{"compound": "ordered AuTe0.5S0.5", "space_group": "Cm", "method": "DFT (r2SCAN)", "average volume per atom [Å³/atom]": 25.9}
{"compound": "Al2GaAs3", "space_group": "Immm", "method": "GFN1-xTB (tight binding)", "average volume per atom [Å³/atom]": 17.5}
{"compound": "C12H12N2Te2", "space_group": "P-1", "system": "under 6 GPa", "method": "r²SCAN+D3(BJ)", "average volume per atom [Å³/atom]": 8.9, "observed": "C12H12N2Te2 (P-1) at ambient pressure: volume = 11.63 Å³/atom (93 K, diffraction)"}
{"compound": "Mg4Rh7As6", "space_group": "Im-3m", "method": "DFT (r2SCAN)", "average volume per atom [Å³/atom]": 15.5, "observed": "volume = 15.43 Å³/atom (diffraction)"}
{"compound": "AlIn3P3As", "space_group": "Pm", "method": "DFT (PBEsol)", "average volume per atom [Å³/atom]": 24.7}
{"compound": "Tm2B5C", "space_group": "Pmc2_1", "method": "DFT (PBEsol)", "average volume per atom [Å³/atom]": 10.5}
{"compound": "Zn2Co3Ge2", "space_group": "R-3m", "method": "DFT (r2SCAN)", "average volume per atom [Å³/atom]": 12.6}
{"compound": "AlYCO", "space_group": "R-3m", "system": "-0.8% [11-20] uniaxial strain", "method": "DFT (PBEsol)", "average volume per atom [Å³/atom]": 13.1}
{"compound": "TiO2", "space_group": "Fd-3m", "method": "DFT (r2SCAN)", "average volume per atom [Å³/atom]": 24.2, "observed": "TiO2 (P42/mnm): volume = 10.40 Å³/atom (diffraction)"}
{"compound": "AgCaSe2", "space_group": "P2_1/c", "method": "DFT (r2SCAN)", "average volume per atom [Å³/atom]": 23.1}
{"compound": "Zr2GeAs3", "space_group": "P-4m2", "method": "DFT (PBEsol)", "average volume per atom [Å³/atom]": 18.5}
{"compound": "PdCo", "space_group": "Pmma", "method": "DFT (r2SCAN)", "average volume per atom [Å³/atom]": 13.1}
{"compound": "C6H8BrN3O2", "space_group": "P2_1/c", "method": "r²SCAN+rVV10", "average volume per atom [Å³/atom]": 9.8, "observed": "volume = 10.66 Å³/atom (293 K, diffraction)"}
{"compound": "Al32H", "space_group": "P-43m", "system": "no spin", "method": "DFT (r2SCAN)", "average volume per atom [Å³/atom]": 15.6}
{"compound": "TiAg2Te3", "space_group": "Cmc2_1", "method": "DFT (PBEsol)", "average volume per atom [Å³/atom]": 30.0}
{"compound": "BiLa3Cs4S8", "space_group": "R-3m", "method": "r²SCAN+rVV10", "average volume per atom [Å³/atom]": 31.7}
{"compound": "Al8GaInP8Sb2", "space_group": "C2", "method": "PET-OMAD-S+D3(BJ) (machine-learned potential)", "average volume per atom [Å³/atom]": 21.7}
{"compound": "FeCaNa2Cl6", "space_group": "P1", "method": "r²SCAN+U", "average volume per atom [Å³/atom]": 24.2}
{"compound": "InZrSc2", "space_group": "P4/mmm", "method": "LAK", "average volume per atom [Å³/atom]": 24.4}
{"compound": "ZrTiO", "space_group": "P3m1", "method": "DFT (r2SCAN)", "average volume per atom [Å³/atom]": 14.1}
{"compound": "InCaGe2Te4", "space_group": "R-3m", "method": "DFT (r2SCAN)", "average volume per atom [Å³/atom]": 29.2}
{"compound": "Pb3MgSe2Te2", "space_group": "R3m", "method": "optB88-vdW", "average volume per atom [Å³/atom]": 31.5}
{"compound": "Cu3Co4ZrO12", "space_group": "Im-3", "method": "r²SCAN+U", "average volume per atom [Å³/atom]": 8.8}
{"compound": "Ga2LaCaSi2", "space_group": "P-3m1", "method": "PET-OMAD-S (machine-learned potential)", "average volume per atom [Å³/atom]": 21.5}
{"compound": "NbVN2", "space_group": "P63/mmc", "method": "DFT (r2SCAN)", "average volume per atom [Å³/atom]": 9.9}
{"compound": "Sr3PBr3", "space_group": "Pm-3m", "method": "DFT (PBEsol)", "average volume per atom [Å³/atom]": 32.9}
{"compound": "Pd2V", "space_group": "Immm", "method": "DFT (r2SCAN)", "average volume per atom [Å³/atom]": 14.4, "observed": "volume = 14.18 Å³/atom (diffraction)"}
{"compound": "AgAu", "space_group": "P2_1/m", "method": "PET-MAD-S 1.6 (machine-learned potential)", "average volume per atom [Å³/atom]": 17.7}
{"compound": "half-Heusler RhScTe", "method": "WC", "average volume per atom [Å³/atom]": 20.3}
{"compound": "RhIr2Te3S6", "space_group": "C2/m", "method": "PET-OMAD-S (machine-learned potential)", "average volume per atom [Å³/atom]": 20.9}
{"compound": "BSi2As", "space_group": "I-42d", "system": "under 1.5 GPa", "method": "PET-OMAD-S (machine-learned potential)", "average volume per atom [Å³/atom]": 15.9}
{"compound": "TiCoS2", "space_group": "Pnma", "method": "DFT (r2SCAN)", "average volume per atom [Å³/atom]": 15.3}